DFT results

Mn2WGe [No. 123] by LDA → bulk modulus 285 GPa
C10H8O6Zn [No. 15] by r2SCAN+rVV10 → bulk modulus 15 GPa
BiAgNa2 [No. 63] by PBEsol → bulk modulus 24 GPa
PtRhNiMn [No. 47] by r2SCAN → bulk modulus 201 GPa
YNi4Si [Cmmm] by r2SCAN → bulk modulus 169 GPa
Y2SSe2 [No. 71] by PBEsol → bulk modulus 47 GPa
Fe2CeSi2 [No. 139] by r2SCAN → bulk modulus 116 GPa
defect chalcopyrite HgGa2S4 [I-4] by r2SCAN → bulk modulus 44 GPa [experiment: bulk modulus 48.1 GPa (defect chalcopyrite, powder, high-pressure experiment)]
AlNb4C3 MAX phase by B3LYP → bulk modulus 218 GPa
AlZn2Ag3 [No. 123] by r2SCAN → bulk modulus 110 GPa
Cu7Ni [No. 225] by r2SCAN → bulk modulus 172 GPa
Bi6SbO12 [No. 148] by r2SCAN → bulk modulus 89 GPa
Sr2ZnGe2Si [P63/mmc] by r2SCAN → bulk modulus 54 GPa
ZnPt3Co2 [No. 123] by r2SCAN → bulk modulus 218 GPa
HgAsP [No. 160] by PBEsol → bulk modulus 25 GPa
La2NSe [R-3m] by r2SCAN → bulk modulus 95 GPa